r2SCAN gives B1 HoS a shear modulus of 49.9 GPa, a Young's modulus of 130 GPa, a Poisson ratio of 0.30, a density of 7.99 g/cm³, a hydrostatic bulk modulus of 108 GPa and a universal anisotropy index of 3.4. r2SCAN gives palladium gold telluride (Pd4AuTe) (space group Cmmm) a shear modulus of 20.0 GPa, a Young's modulus of 57.5 GPa, a Poisson ratio of 0.44, a density of 12.5 g/cm³, a hydrostatic bulk modulus of 148 GPa and a universal anisotropy index of 17. r2SCAN predicts that Ba2Sr3Ga5Sn intermetallic (space group P-6m2) has a shear modulus of 24.3 GPa, a Young's modulus of 60.0 GPa, a Poisson ratio of 0.23, a density of 5.25 g/cm³, a hydrostatic bulk modulus of 37.2 GPa and a universal anisotropy index of 0.10. r2SCAN+rVV10 gives barium aluminum tin sulfide (BaAl2SnS6) (space group C2/c) a shear modulus of 23.2 GPa, a Young's modulus of 61.1 GPa, a Poisson ratio of 0.32, a density of 3.53 g/cm³, a hydrostatic bulk modulus of 55.2 GPa and a universal anisotropy index of 0.89. r2SCAN gives PdCu2Au6 intermetallic (space group C2/m) a shear modulus of 29.3 GPa, a Young's modulus of 82.7 GPa, a Poisson ratio of 0.41, a density of 16.4 g/cm³, a hydrostatic bulk modulus of 158 GPa and a universal anisotropy index of 1.8. r2SCAN gives Gd3Ni2 (space group C2/m) a shear modulus of 19.3 GPa, a Young's modulus of 52.0 GPa, a Poisson ratio of 0.35, a density of 8.49 g/cm³, a hydrostatic bulk modulus of 55.4 GPa and a universal anisotropy index of 1.2. r2SCAN+U predicts that GdMnO3 (space group Pnma) has a shear modulus of 75.2 GPa, a Young's modulus of 196 GPa, a Poisson ratio of 0.30, a density of 7.41 g/cm³, a hydrostatic bulk modulus of 162 GPa and a universal anisotropy index of 0.33. In the lab, it shows a bulk modulus of 175 GPa (orthorhombic perovskite, 300 K, synchrotron powder XRD in DAC). r2SCAN predicts that palladium platinum aluminum silicide (Pd3PtAl3Si) (space group R3) has a shear modulus of 72.9 GPa, a Young's modulus of 193 GPa, a Poisson ratio of 0.32, a density of 9.07 g/cm³, a hydrostatic bulk modulus of 179 GPa and a universal anisotropy index of 0.09. r2SCAN+U gives vanadium molybdenum oxide (VMoO2) (space group Pc) a shear modulus of 66.4 GPa, a Young's modulus of 174 GPa, a Poisson ratio of 0.31, a density of 5.89 g/cm³, a hydrostatic bulk modulus of 144 GPa and a universal anisotropy index of 1.1. r2SCAN gives barium nickel nitride (BaNi2N4) (space group Cmmm) a shear modulus of 40.2 GPa, a Young's modulus of 105 GPa, a Poisson ratio of 0.30, a density of 4.95 g/cm³, a hydrostatic bulk modulus of 62.8 GPa and a universal anisotropy index of 12. r2SCAN gives SrLaPd4 intermetallic (space group F-43m) a shear modulus of 30.9 GPa, a Young's modulus of 84.3 GPa, a Poisson ratio of 0.36, a density of 9.00 g/cm³, a hydrostatic bulk modulus of 102 GPa and a universal anisotropy index of 0.60. r2SCAN gives strontium zinc phosphide (Sr3Zn2P4) (space group C2/m) a shear modulus of 38.0 GPa, a Young's modulus of 93.7 GPa, a Poisson ratio of 0.23, a density of 4.17 g/cm³, a hydrostatic bulk modulus of 58.1 GPa and a universal anisotropy index of 0.21. r2SCAN+rVV10 gives C19H17N (space group P21) a shear modulus of 3.2 GPa, a Young's modulus of 8.7 GPa, a Poisson ratio of 0.36, a density of 1.27 g/cm³, a hydrostatic bulk modulus of 9.4 GPa and a universal anisotropy index of 3.5. r2SCAN gives SrNi2Al intermetallic (space group R-3m) a shear modulus of 31.0 GPa, a Young's modulus of 81.2 GPa, a Poisson ratio of 0.31, a density of 4.89 g/cm³, a hydrostatic bulk modulus of 67.5 GPa and a universal anisotropy index of 1.5. r2SCAN gives Mg5In5Sn2 intermetallic (space group C2/m) a shear modulus of 14.2 GPa, a Young's modulus of 38.7 GPa, a Poisson ratio of 0.36, a density of 5.46 g/cm³, a hydrostatic bulk modulus of 47.2 GPa and a universal anisotropy index of 0.38. r2SCAN predicts that potassium erbium copper sulfide (KEr2CuS4) (space group Cmcm) has a shear modulus of 37 GPa and a Young's modulus of 92 GPa. r2SCAN predicts that MgW2Ir3 intermetallic (space group P4/mmm) has a shear modulus of 148 GPa, a Young's modulus of 371 GPa, a Poisson ratio of 0.25, a density of 17.9 g/cm³, a hydrostatic bulk modulus of 244 GPa and a universal anisotropy index of 0.62. r2SCAN predicts that lanthanum zirconium platinum germanide (La2ZrPt3Ge4) (space group P-4m2) has a shear modulus of 40.3 GPa, a Young's modulus of 109 GPa, a Poisson ratio of 0.35, a density of 10.1 g/cm³, a hydrostatic bulk modulus of 124 GPa and a universal anisotropy index of 0.01. r2SCAN gives TiBe3O (space group P3) a shear modulus of 122 GPa and a Young's modulus of 285 GPa. r2SCAN+U gives barium manganese oxide (Ba2MnO4) (space group I4/mmm) a shear modulus of 57 GPa and a Young's modulus of 145 GPa. r2SCAN+U predicts that nickel palladium platinum oxide (Ni3PdPt2O9) (space group P3c1) has a shear modulus of 96 GPa and a Young's modulus of 251 GPa. r2SCAN predicts that lutetium chromium silicide (Lu3Cr2Si3) (space group Cmcm) has a shear modulus of 69.7 GPa and a Young's modulus of 168 GPa. r2SCAN predicts that Ni4CuIn intermetallic (space group F-43m) has a shear modulus of 58.7 GPa, a Young's modulus of 158 GPa, a Poisson ratio of 0.34, a density of 9.21 g/cm³, a hydrostatic bulk modulus of 169 GPa and a universal anisotropy index of 0.09. r2SCAN gives La2ScZrPt2 intermetallic (space group Ibam) a shear modulus of 21.6 GPa, a Young's modulus of 59.7 GPa, a Poisson ratio of 0.38, a density of 8.77 g/cm³, a hydrostatic bulk modulus of 84.5 GPa and a universal anisotropy index of 1.0. r2SCAN+U predicts that Ruddlesden-Popper Ca2MnO4 (space group I41/acd) has a shear modulus of 84.6 GPa, a Young's modulus of 215 GPa, a Poisson ratio of 0.27, a density of 4.10 g/cm³, a hydrostatic bulk modulus of 156 GPa and a universal anisotropy index of 0.19. When Ca2MnO4 (K2NiF4 type, I4/mmm) is measured, the density is 4.067 g/cm³ (powder, 298 K, from measured lattice constants, X-ray density). r2SCAN gives PdAgAu2 intermetallic (space group P4/mmm) a shear modulus of 32.7 GPa, a Young's modulus of 91.3 GPa, a Poisson ratio of 0.40, a density of 15.1 g/cm³, a hydrostatic bulk modulus of 147 GPa and a universal anisotropy index of 1.1. r2SCAN predicts that Sc4SiSeS2 (space group P2/m) has a shear modulus of 61.3 GPa, a Young's modulus of 150 GPa, a Poisson ratio of 0.23, a density of 3.81 g/cm³, a hydrostatic bulk modulus of 91.1 GPa and a universal anisotropy index of 0.45. r2SCAN gives AcGaF6 (space group R-3m) a shear modulus of 45.0 GPa, a Young's modulus of 119 GPa, a Poisson ratio of 0.32, a density of 6.67 g/cm³, a hydrostatic bulk modulus of 111 GPa and a universal anisotropy index of 0.49. r2SCAN gives Ti5Fe6Al (space group Immm) a shear modulus of 117 GPa, a Young's modulus of 296 GPa, a Poisson ratio of 0.26, a density of 6.70 g/cm³, a hydrostatic bulk modulus of 207 GPa and a universal anisotropy index of 0.24. r2SCAN predicts that AgIn(HPO4)2 (space group P21/c) has a shear modulus of 28.7 GPa, a Young's modulus of 76.1 GPa, a Poisson ratio of 0.32, a density of 4.29 g/cm³, a hydrostatic bulk modulus of 68.6 GPa and a universal anisotropy index of 1.2. r2SCAN+U gives iron chromium fluoride (FeCrF6) (space group P312) a shear modulus of 50 GPa and a Young's modulus of 124 GPa. r2SCAN gives Ir2TaAl (space group P4/mmm) a shear modulus of 146 GPa, a Young's modulus of 372 GPa, a Poisson ratio of 0.27, a density of 16.8 g/cm³, a hydrostatic bulk modulus of 275 GPa and a universal anisotropy index of 0.14.